First-principles data

CuDyBaTe3 (space group Cmcm) / r2SCAN+rVV10 / isochoric heat capacity (50 K): 82.2 J/(mol K) / isochoric heat capacity (100 K): 125.4 J/(mol K) / isochoric heat capacity (200 K): 142.8 J/(mol K) / isochoric heat capacity (298 K): 146.4 J/(mol K) / isochoric heat capacity (600 K): 148.8 J/(mol K) / isochoric heat capacity (1000 K): 149.4 J/(mol K)
EuV2O6 (space group C2/m) / r2SCAN / energy above hull: 23 meV/atom / cohesive energy: 6.02 eV/atom / states at Fermi level: 0.30 per eV per atom / unenhanced Sommerfeld coefficient: 6.39 mJ/(mol K²) / density: 4.39 g/cm³
AlMoB MAB phase / r2SCAN / energy above hull: 0.0 meV/atom / cohesive energy: 5.62 eV/atom / states at Fermi level: 0.22 per eV per atom / unenhanced Sommerfeld coefficient: 1.53 mJ/(mol K²) / density: 6.41 g/cm³; vs lab value: Sommerfeld coefficient = 1.941 mJ/(mol K²) (from the low-temperature heat capacity, on a polycrystal), density = 6.373 g/cm³
AgNi4La2Si3 (space group P-4m2) / r2SCAN / energy above hull: 84 meV/atom / cohesive energy: 4.92 eV/atom / states at Fermi level: 0.67 per eV per atom / unenhanced Sommerfeld coefficient: 15.7 mJ/(mol K²) / density: 7.00 g/cm³
TiBiSbO6 (space group P312) / r2SCAN / isochoric heat capacity (50 K): 33.3 J/(mol K) / isochoric heat capacity (100 K): 72.0 J/(mol K) / isochoric heat capacity (200 K): 135.9 J/(mol K) / isochoric heat capacity (298 K): 171.9 J/(mol K) / isochoric heat capacity (600 K): 207.9 J/(mol K) / isochoric heat capacity (1000 K): 218.7 J/(mol K)
NiCoHf2 (space group P4/mmm) / r2SCAN / energy above hull: 76 meV/atom / cohesive energy: 5.91 eV/atom / states at Fermi level: 0.71 per eV per atom / unenhanced Sommerfeld coefficient: 6.64 mJ/(mol K²) / density: 12.42 g/cm³ / formation energy with spin-orbit coupling: -0.391 eV/atom
In9Ag2Sr3 (space group Immm) / r2SCAN / energy above hull: 2 meV/atom / cohesive energy: 2.77 eV/atom / states at Fermi level: 0.24 per eV per atom / unenhanced Sommerfeld coefficient: 7.8 mJ/(mol K²) / density: 6.78 g/cm³
LaNi5 (space group P6/mmm), on the lattice of PuNi5 / PBEsol+DMFT / electronic heat capacity coefficient γ: 35.760 mJ/(mol K²); vs lab value: unstrained LaNi5 (P6/mmm): Sommerfeld coefficient = 36.48 mJ/(mol K²) (from data at 1-5 K, heat capacity)
LaMg4Cu2 (space group Cmmm) / r2SCAN / energy above hull: 40 meV/atom / cohesive energy: 2.75 eV/atom / states at Fermi level: 0.58 per eV per atom / unenhanced Sommerfeld coefficient: 9.52 mJ/(mol K²) / density: 3.99 g/cm³
amorphous Ge14Te50Se36 / r2SCAN+rVV10 (remark: a learned potential made the glass; the alloy has partly unmixed) / vibrational entropy at 300 K: 5.59 k_B per atom / zero-point energy: 21.8 meV/atom
IrScSi (space group P-62m) / r2SCAN / energy above hull: 50 meV/atom / cohesive energy: 6.46 eV/atom / states at Fermi level: 0.26 per eV per atom / unenhanced Sommerfeld coefficient: 1.86 mJ/(mol K²) / density: 9.38 g/cm³ / formation energy with spin-orbit coupling: -1.175 eV/atom
CuSrBaSi3 (space group Fmmm) / r2SCAN / energy above hull: 4 meV/atom / cohesive energy: 4.14 eV/atom / states at Fermi level: 0.15 per eV per atom / unenhanced Sommerfeld coefficient: 2.16 mJ/(mol K²) / density: 4.30 g/cm³
MgScB4 (space group P6/mmm) / r2SCAN / energy above hull: 6 meV/atom / cohesive energy: 5.62 eV/atom / states at Fermi level: 0.15 per eV per atom / unenhanced Sommerfeld coefficient: 2.16 mJ/(mol K²) / density: 3.17 g/cm³
SnVS2Se2 (space group P-3m1) / PBEsol+DMFT / electronic heat capacity coefficient γ: 22.236 mJ/(mol K²)
BiNi2Y5 (space group I4/mcm) / r2SCAN / vibrational entropy (50 K): 56.0 J/(mol K) / vibrational entropy (100 K): 147.2 J/(mol K) / vibrational entropy (200 K): 269.6 J/(mol K) / vibrational entropy (298 K): 346.4 J/(mol K) / vibrational entropy (600 K): 484.0 J/(mol K) / vibrational entropy (1000 K): 585.6 J/(mol K)
MnLaBaO4 (space group I4mm) / r2SCAN+U / energy above hull: 36 meV/atom / states at Fermi level: 0.16 per eV per atom / unenhanced Sommerfeld coefficient: 2.59 mJ/(mol K²) / density: 6.49 g/cm³
Ga2Pd3Y3 (space group Cmcm) / r2SCAN / energy above hull: 57 meV/atom / cohesive energy: 4.67 eV/atom / states at Fermi level: 0.73 per eV per atom / unenhanced Sommerfeld coefficient: 13.84 mJ/(mol K²) / density: 7.33 g/cm³
Al3Pd4La2 (space group Cmce) / r2SCAN / energy above hull: 30 meV/atom / cohesive energy: 4.76 eV/atom / states at Fermi level: 0.63 per eV per atom / unenhanced Sommerfeld coefficient: 13.41 mJ/(mol K²) / density: 7.50 g/cm³
GaInPSb (space group P2221) / PBEsol / lowest optical phonon at the zone centre (negative if imaginary): 47.78 cm⁻¹ / mean linear thermal expansion coefficient at 300 K: 5.100 10⁻⁶/K / mean Grüneisen parameter at 300 K: 0.612 / heat capacity at constant pressure at 300 K: 93.48 J/(mol K) / entropy at 298.15 K: 144.80 J/(mol K)
hexagonal iron germanide (FeGe) (space group P6/mmm), uniaxial ε_[11-20] = +2.4%, ε_⊥ = 0 / PBEsol+DMFT / electronic heat capacity coefficient γ: 38.84 mJ/(mol K²); vs lab value: FeGe (P213): Sommerfeld coefficient = 10.6 mJ/(mol K²) (at low temperatures, from the heat capacity, on single crystals)
Sr2ZrPd3Sb4 (space group P-4m2) / r2SCAN / energy above hull: 59 meV/atom / cohesive energy: 4.03 eV/atom / states at Fermi level: 0.41 per eV per atom / unenhanced Sommerfeld coefficient: 9.7 mJ/(mol K²) / density: 7.24 g/cm³ / formation energy with spin-orbit coupling: -0.853 eV/atom
Zn5Sr (space group Pnma) / r2SCAN, harmonic, at constant volume / harmonic heat capacity at 298 K by r2SCAN: 144.0 J/(mol K)
(10-10)-oriented Al3In2RhY3 surface (space group P-62m), film thickness 6.2 Å / PBEsol+DMFT / electronic heat capacity coefficient γ: 20.655 mJ/(mol K²)
boron phosphide (BP) (space group P63mc) / r2SCAN, harmonic / ratio of the lowest phonon gap's upper edge to its lower (1 if there is no gap) by r2SCAN: 1.26 / zero-point energy by r2SCAN: 102.5 meV per atom / vibrational entropy at 298 K by r2SCAN: 19.2 J/(mol K); vs lab value: BP (F-43m): standard entropy = 27 J/(mol K)